Calculations on Co<sub>4</sub>LaGe<sub>2</sub> (#136) with r2SCAN meta-GGA yield a La 5d orbital occupancy per atom of 2.5, a centre of gravity of the occupied La 5d states with respect to the Fermi energy of -2.81 eV, a La 4f orbital occupancy per atom of 0.2, a centre of gravity of the occupied La 4f states with respect to the Fermi energy of -1.85 eV, a Co 3d orbital occupancy per atom of 7.8 and a centre of gravity of the occupied Co 3d states with respect to the Fermi energy of -2.39 eV.
Calculations on UCuRbTe<sub>3</sub> (#63) with r²SCAN+rVV10 yield an absolute value of the spin moment μ<sub>S</sub> at the U site (SOC included) of 2.03 Bohr magnetons.
Calculations on Cu<sub>2</sub>ThKP<sub>2</sub> (#164) with r2SCAN meta-GGA yield an ε′(633 nm) of 5.0 and an Im(ε) at 633 nm of 8.7.
With r2SCAN meta-GGA, we obtain for Al<sub>3</sub>Ag (#13) an Ag 4d orbital occupancy per atom of 9.7, a centre of gravity of the occupied Ag 4d states with respect to the Fermi energy of -6.01 eV, an Al 3p orbital occupancy per atom of 2.2 and a centre of gravity of the occupied Al 3p states with respect to the Fermi energy of -4.44 eV.
With r²SCAN with spin–orbit coupling, we obtain for electron transport in Al<sub>3</sub>YN<sub>4</sub> (#8) a (S²σ/τ)_max at T = 300 K of 2.2 ×10¹⁰ W/(m K² s), a (S²σ/τ)_max at T = 600 K of 6.0 ×10¹⁰ W/(m K² s) and a (S²σ/τ)_max at T = 900 K of 11 ×10¹⁰ W/(m K² s).
Calculations on Zn<sub>5</sub>BeS<sub>4</sub>Te<sub>2</sub> (#156) with PET-MAD-S 1.6 (machine-learned potential) (remark: without LO-TO splitting) yield a top zone-centre optical mode of 580 cm-1.
Calculations on lanthanum nickel manganese oxide (#5) with r²SCAN+U yield a cell volume per atom of 11.7 Å³ per atom.
With r²SCAN+U, we obtain for FeNiLa<sub>2</sub>O<sub>6</sub> (#12) a Fe 3d orbital occupancy per atom of 5.6, a centre of gravity of the occupied Fe 3d states with respect to the Fermi energy of -6.47 eV, an O 2p orbital occupancy per atom of 4.9 and a centre of gravity of the occupied O 2p states with respect to the Fermi energy of -3.23 eV.
With r2SCAN meta-GGA, we obtain for OsPbCa<sub>2</sub>O<sub>6</sub> (#146) a density of states at the Fermi level of 0.38 per eV per atom.
Calculations on a Sc<sub>Y</sub> center in ScY<sub>3</sub>O<sub>6</sub> (#206) (at the chemical potential limit most favorable to the defect) with r²SCAN with HSE06 band edges yield a defect formation energy ΔH<sub>D</sub>,q (q = -1, E<sub>F</sub> = E<sub>V</sub>) of 5.34 eV and a defect formation energy ΔH<sub>D</sub>,q (q = -2, E<sub>F</sub> = E<sub>V</sub>) of 10.74 eV.
With r2SCAN meta-GGA, we obtain for manganese distannide (#70) a cell volume per atom of 20.9 Å³ per atom. In the lab, MnSn2 (I4/mcm) shows a volume of 19.94 Å³/atom (157 K, diffraction).
With SevenNet-l3i5 (machine-learned potential), we obtain for AlScZnSSe<sub>3</sub> (#1) a cell volume per atom of 26.5 Å³ per atom.